DFT results

crystal, symmetry, case, functional, remark, result, observed
Rb5O2I, Cmcm, -, r2SCAN+rVV10, -, nearest neighbours (Rb–O) 2.63 Å; nearest neighbours (Rb–I) 3.58 Å, -
SnCeNa2Br8, P2/m, -, r2SCAN+rVV10, -, calculated band gap 0.0 eV, -
tokyoite (Ba2MnV2O9H), -, at 300 kelvin, r2SCAN+U, -, median free path (heat carriers) 7.1 nm; median speed (heat carriers) 2.2 km/s; median lifetime (heat carriers) 3.2 ps, -
C9H6AuClN3PS3, P-1, -, r2SCAN+rVV10, -, "electrons per atom (filled shells, Cl 3p) 5.6; band centre from the valence band top (filled shells, Cl 3p) -1.51 eV", -
CuAu2, I4/mmm, -, DFT (LDA), -, volume 15 Å³ per atom, -
OsW2B2, Pnnm, -, DFT (r2SCAN), -, plasma frequency 3.64 eV; rms Fermi velocity 3.38 ×10⁵ m/s; resistivity times mean free path 14.3 ×10⁻¹⁶ Ω m²; lowest plasma frequency 3.08 eV; highest plasma frequency 4.18 eV; resistivity times mean free path along best axis 10.6 ×10⁻¹⁶ Ω m², -
TiScLa2O6, P21/c, -, r2SCAN+U, -, elastic constant (C11) 292 GPa; elastic constant (C12) 131 GPa; elastic constant (C13) 129 GPa; elastic constant (C22) 186 GPa; elastic constant (C23) 153 GPa; elastic constant (C33) 235 GPa, -
Bi2O3, Pc, -, DFT (r2SCAN), -, net magnetic moment 0.0 μB per atom, -
Zr4Pd4Cu4Ga2AlIn, I-42m, -, DFT-PBEsol, -, volume 16 Å³ per atom, -
GdNaPo2, R-3m, -, r2SCAN+rVV10, -, electron mass (in the ab plane) 0.52 m_e; electron mass (along c) 0.86 m_e, -
Mo2Nb, I4/mmm, -, DFT (r2SCAN), -, width of hyperbolic range 0.00 eV; mean interband ε2 from 800 to 2500 nm 40, -
Mg3BN3, P63/mmc, "Se substituting for B, 25% Se", vdW-DF2, doubtful, net spin moment of the cell 0.101 μB; largest spin moment on one atom 0.024 μB, -
Pt4ZnS5(001) surface, I-4m2, -, DFT (r2SCAN), -, surface ionization energy 5.4 eV, -
C6H4BaN2O5, P-1, -, r2SCAN+rVV10, -, field gradient Vzz (Ba) 5.17 ×10²¹ V/m²; field gradient's asymmetry (Ba) 0.37; quadrupole coupling size (Ba) 29.5 MHz; highest NQR line (Ba) 15.1 MHz, -
hcp In, -, -, DFT-PBEsol, -, "density of states within about 0.2 eV of the Fermi level 0.476 states/eV per atom; mean Fermi velocity 13.35 10⁵ m/s; Drude plasma energy (mean over directions) 10.08 eV; Drude plasma energy (in the basal plane) 9.718 eV; Drude plasma energy (along c) 10.76 eV; resistivity times mean free path, ρλ (mean over directions) 7.310 10⁻¹⁶ Ω m²", In (I4/mmm): plasma energy = 10.9 eV (unrestricted Drude plus two-Lorentz fit)
Ag10Si3S11, P-1, "F on S's site, site 2i at 0.28 0.16 0.61", r2SCAN with HSE06 band edges, -, zero phonon line (hole capture at charge -1) 1.35 eV; relaxation energy (hole capture at charge -1) 0.46 eV; mean phonon energy (hole capture at charge -1) 20 meV; classical barrier to nonradiative capture (hole capture at charge -1) 0.43 eV; emission peak if radiative (hole capture at charge -1) 0.89 eV; emission width at 300 K (hole capture at charge -1) 0.37 eV, -
YLa5N5, C2/m, -, DFT (r2SCAN), -, colour CIELAB (L*) 54; colour CIELAB (a*) -3; colour CIELAB (b*) -7; colour CIELAB (C*) 8, -
Mn5Sr6O15, R32, -, r2SCAN+U and HSE06, signs depend on the cell's orientation, piezoelectric stress coefficient (e11) -0.18 C/m²; piezoelectric stress coefficient (e14) -0.06 C/m², -
Zr5Ir6In, Immm, -, DFT (r2SCAN), -, mean Bader basin volume (Zr) 12.4 Å³; mean Bader basin volume (Ir) 22.2 Å³; mean Bader basin volume (In) 14.9 Å³, -
K2Dy4Cu4S9, C2/m, -, DFT (r2SCAN), -, shear modulus 36.3 GPa; Young's modulus 91.0 GPa; Poisson ratio 0.25; density 5.26 g/cm³; hydrostatic bulk modulus 61.1 GPa; universal anisotropy index 0.24, -
Zn8SeTe7, Cm, -, DFT (r2SCAN), -, lattice constant a 14.07 Å; lattice constant b 8.548 Å; lattice constant c 10.21 Å, -
Sc3NiCu2, Cmmm, +3% biaxial strain in the (001) plane, DFT (r2SCAN), -, lattice constant a 4.678 Å; lattice constant b 13.98 Å; lattice constant c 3.118 Å; density 5.223 g/cm³; mean distance to the nearest neighbour 2.780 Å; shortest distance from Cu to its first shell of neighbours 2.812 Å, -
AlHf2N(11-20) surface, R-3m, 6.3 Å thick, DFT-PBEsol, -, work function 3.3 eV, -
Sb6S3Se2Te4, Cm, at a pressure of 3 GPa, PET-OMat-S+D3(BJ) (machine-learned potential), without LO-TO splitting, highest zone-center phonon frequency 254 cm⁻¹, -
amorphous Ge9Sb8Te70.5Se12.4, -, -, r2SCAN+D3, a learned potential made the glass, formation energy 0.034 eV/atom, -
BiAsO4, I41/a, temperature: 300, DFT (r2SCAN), -, lattice thermal conductivity along c at 300 K by the Boltzmann equation in r2SCAN 2.00 W/(m K), -
"amorphous AlSiON (20.2 at.% Al, 20.2 at.% Si, 36.9 at.% O and 22.6 at.% N)", -, -, r2SCAN+rVV10, a learned potential made the glass, electronic dielectric constant 3.15; static dielectric constant 7.51, -
Tl4KBr5, Immm, "Se_Br (site 1 of 3), 1 out of 15", DFT (r2SCAN), -, lattice constant a 4.658 Å; lattice constant b 6.632 Å; lattice constant c 23.51 Å; mean distance from the doped site to its 6 nearest neighbours 3.146 Å; change in volume per atom -2.010 %, -
InAu6La, Pmm2, -, DFT (r2SCAN), -, unscreened plasma energy of free electrons 5.09 eV; least unscreened plasma energy over polarisations 4.39 eV; lowest plasmon 11.26 eV; plasmonic quality −ε1/ε2 at 633 nm 0.96; sunlight absorbed by an opaque piece 31 %; daylight through a 10 nm film 32 %, -
GeBr4, P21/c, -, r2SCAN+rVV10, -, electron density of states mass 2.5 m_e; effective density of conduction states at 300 K 1e+20 per cm³; distance to the next conduction band 0.00 eV; hole mass 5.6 m_e; hole density of states mass 7.2 m_e; effective density of valence states at 300 K 4.9e+20 per cm³, -
PtRh2Y4, R-3m, -, DFT (r2SCAN), -, width of hyperbolic range 0.00 eV; mean interband ε2 from 800 to 2500 nm 31, -
CuYSe2, C2/m, "Pm_Y, at the chemical potential limit most favorable to the defect", r2SCAN with HSE06 band edges, -, formation energy with Fermi level at valence band top (charge 0) 0.18 eV, -